[r2SCAN+U] NbVO4 (space group I41md): principal EFG component Vzz at the Nb site = -2.65 ×10²¹ V/m², ηQ(Nb) = 0.63, abs(CQ) for Nb = 20.5 MHz, highest zero-field quadrupole resonance frequency of the Nb nuclei = 3.30 MHz, principal EFG component Vzz at the V site = -6.60 ×10²¹ V/m², ηQ(V) = 0.49
[PET-MAD-S 1.6 (machine-learned potential)] MgAg2Cu (space group I4/mmm): min. optical phonon freq. at Γ (imag. as negative) = 86.80 1/cm
[DFT-r2SCAN] tetragonal zirconium silicon sulfide (space group P4/nmm, No. 129): intrinsic resistivity at 300 K = 19.0 μΩ cm [expt.: resistivity = 19.4 μΩ cm (tetragonal layered, single crystal, in the basal plane, 300 K, electrical transport)]
[DFT-r2SCAN] triclinic Tm2Cu(SO4)2(TeO3)2 (space group P-1, No. 2): constant-volume specific heat capacity at 298 K = 0.391 J/g·K